DFT results

Crystal	Symmetry	System	Method	Remark	Result	lab value
Ta5Nb2	-	film with its surfaces parallel to the (101) planes, about 10 Å thick ({710} on the underlying cubic axes)	DFT-PBEsol	-	N(E) within ~0.2 eV of E_F 1.068 states/eV per atom	-
RuNiAgAl2	I4mm	+2.25% biaxial strain in the (001) plane	r2SCAN+rVV10	doubtful: the average over energy may be far from the value at the Fermi level itself, and can even change the other way	N(E) within ~0.2 eV of E_F 0.389 states/eV per atom	-
RuPt2Zn	I-4m2	-	WC	-	N(E) within ~0.2 eV of E_F 1.009 states/eV per atom; mean Fermi velocity ⟨v_F⟩ 2.021 10⁵ m/s	-
TiRu5Si4	P4/mmm	-	DFT (LDA)	-	N(E) within ~0.2 eV of E_F 0.287 states/eV per atom	-
D022 Pd3In	-	-1% biaxial strain in the (110) plane	DFT (LDA)	-	N(E) within ~0.2 eV of E_F 0.410 states/eV per atom; mean Fermi velocity ⟨v_F⟩ 6.355 10⁵ m/s; strain energy per atom 2.205 meV/atom; average in-plane stress (tensile positive) -2.326 GPa	-
ScTiV2P2	I4mm	-	AM05	-	N(E) within ~0.2 eV of E_F 0.400 states/eV per atom	-
WCoGe	P6_3mc	on the lattice of NbCoGe	DFT-PBEsol	-	N(E) within ~0.2 eV of E_F 1.034 states/eV per atom; Drude plasma energy ħω_p averaged over directions 2.817 eV; Drude ħω_p (ab-plane component) 1.935 eV; Drude plasma frequency for light polarized along c 4.039 eV; ρ × λ (directional average) 14.94 10⁻¹⁶ Ω m²; in-plane ρ_0 × λ (⊥ c) 25.25 10⁻¹⁶ Ω m²	-
ZrPdNiAl	P-6m2	-	TM	-	N(E) within ~0.2 eV of E_F 0.673 states/eV per atom	-
TiCo	Pm-3m	-	DFT-PBEsol	-	N(E) within ~0.2 eV of E_F 1.181 states/eV per atom; mean Fermi velocity ⟨v_F⟩ 3.217 10⁵ m/s; spin polarization near E_F 7.10 %; maximum local spin moment 0.693 μB; magnetocrystalline anisotropy energy (positive for an easy axis) 0.000 meV/atom; MCA energy density (+ easy axis, − easy plane) 0.000 MJ/m³	-
SrCuGe	P-6m2	-	mBEEF	-	N(E) within ~0.2 eV of E_F 0.517 states/eV per atom; mean Fermi velocity ⟨v_F⟩ 5.606 10⁵ m/s	-
Fe3Co2Ni7	C2	(001) surface, 18.1 Å film	DFT-PBEsol	-	N(E) within ~0.2 eV of E_F 0.864 states/eV per atom; maximum local spin moment 2.832 μB	-
Ca5LaN4	C2/m	-	HSEsol	-	N(E) within ~0.2 eV of E_F 0.128 states/eV per atom	-
Sc2Pd3Pt	R-3m	-	WC	-	N(E) within ~0.2 eV of E_F 0.717 states/eV per atom	-
LuMn2Ge2	I4/mmm	-	DFT (r2SCAN)	-	N(E) within ~0.2 eV of E_F 0.552 states/eV per atom; spin polarization near E_F -4.32 %; maximum local spin moment 2.715 μB	ordered moment 2.32 μB (polycrystal, for Mn, 2 K, neutron powder diffraction)
Al2PAs	P-6m2	-	PBEsol+D3(BJ)	-	N(E) within ~0.2 eV of E_F 0.219 states/eV per atom; mean Fermi velocity ⟨v_F⟩ 5.536 10⁵ m/s	-
Y5SbAs4	Immm	on the lattice of Sc5SbAs4	DFT (LDA)	-	N(E) within ~0.2 eV of E_F 0.142 states/eV per atom	-
LuIrSn	P-62m	(10-10) surface, 19.3 Å film	hybrid DFT (HSE06)	doubtful	N(E) within ~0.2 eV of E_F 0.510 states/eV per atom	-
Nb5WMn4 (1 1 0)	P4/mmm	4.3 Å film	r2SCAN+rVV10	-	N(E) within ~0.2 eV of E_F 1.155 states/eV per atom	-
RhGa2	P4/mmm	on the lattice of CoGa2	WC	-	N(E) within ~0.2 eV of E_F 0.396 states/eV per atom; mean Fermi velocity ⟨v_F⟩ 7.973 10⁵ m/s	-
Hf2Pt2ZnHg	C2/m	-0.8% biaxial strain in the (001) plane	hybrid DFT (HSE06)	-	N(E) within ~0.2 eV of E_F 0.248 states/eV per atom; strain energy per atom 2.010 meV/atom; average in-plane stress (tensile positive) -2.182 GPa	-
InGaTe3	R3m	-	r2SCAN+D3(BJ)	-	N(E) within ~0.2 eV of E_F 0.281 states/eV per atom	-
Mo3Fe	Pm-3n	on the lattice of V3Fe	r2SCAN+rVV10	doubtful	N(E) within ~0.2 eV of E_F 0.613 states/eV per atom	-
V3B2	P4/mbm	-	DFT-PBEsol	-	N(E) within ~0.2 eV of E_F 0.376 states/eV per atom	-
Ru2Co3Ni2 (11-20)	R3m	3.8 Å film	DFT-PBEsol	-	N(E) within ~0.2 eV of E_F 1.663 states/eV per atom; spin polarization near E_F -37.50 %; maximum local spin moment 1.797 μB	-
ZrTa3Pt2Ge4	Cm	-0.5% uniaxial strain along [001]	DFT-PBEsol	-	N(E) within ~0.2 eV of E_F 0.382 states/eV per atom; strain energy per atom 0.142 meV/atom; uniaxial stress σ (positive in tension) -0.389 GPa	-
TiB3	R-3m	-	MS2	-	N(E) within ~0.2 eV of E_F 0.277 states/eV per atom	-
Sc2Pt2Al	Immm	-	DFT (r2SCAN)	-	N(E) within ~0.2 eV of E_F 0.593 states/eV per atom; Hill shear modulus 48.29 GPa; VRH-averaged elastic modulus E 130.0 GPa; ν (Hill average) 0.345; v_L (polycrystal) 4.705 km s⁻¹; isotropic aggregate V_S 2.285 km s⁻¹	-
Zn5AuCu2	I4/mmm	-	hybrid DFT (HSE06)	-	N(E) within ~0.2 eV of E_F 0.227 states/eV per atom	-
CoI2	-	sheet	WC	-	N(E) within ~0.2 eV of E_F 1.718 states/eV per atom; spin polarization near E_F -55.93 %; maximum local spin moment 2.275 μB	-
MoRh	P4/mmm	-2.4% biaxial strain in the (001) plane	DFT (r2SCAN)	-	N(E) within ~0.2 eV of E_F 0.519 states/eV per atom; mean Fermi velocity ⟨v_F⟩ 7.567 10⁵ m/s; strain energy per atom 27.38 meV/atom; average in-plane stress (tensile positive) -13.05 GPa	-
MoCu3	P4/mmm	-	DFT (LDA)	-	N(E) within ~0.2 eV of E_F 0.485 states/eV per atom; mean Fermi velocity ⟨v_F⟩ 5.507 10⁵ m/s	-
Cu4Ni	I4/mmm	-	hybrid DFT (HSE06)	-	N(E) within ~0.2 eV of E_F 0.315 states/eV per atom	-